First-principles data

compound & space group & system & theory & direction-averaged lattice contribution to the thermal conductivity at 300 K [W m⁻¹ K⁻¹] & κ$_{L}$ perpendicular to c at 300 K [W m⁻¹ K⁻¹] & lattice thermal conductivity κ$_{L}$ along c at 300 K [W m⁻¹ K⁻¹] & average κ$_{L}$ at 300 K (isotopically pure) [W m⁻¹ K⁻¹] & experimental value \\
\hline
ZnMg$_{2}$O$_{3}$ & P4/nmm & - & r2SCAN & 15.12 & 17.38 & 10.62 & 15.56 & - \\
trigonal Se & - & (10-10) plane strained biaxially by -3% & PET-OMat-S+D3(BJ) (machine-learned potential) & 2.802 & 2.022 & 4.361 & 2.849 & unstrained Se (P3221): thermal conductivity = 4.52 W/(m K) (along c, 300 K, recommended value from a compilation of measurements); unstrained Se (gray (trigonal), P3121): thermal conductivity = 1.31 W/(m K) (in the basal plane, 298 K); unstrained Se (hexagonal, P3121): thermal conductivity = 2.04 W/(m K) (298 K) \\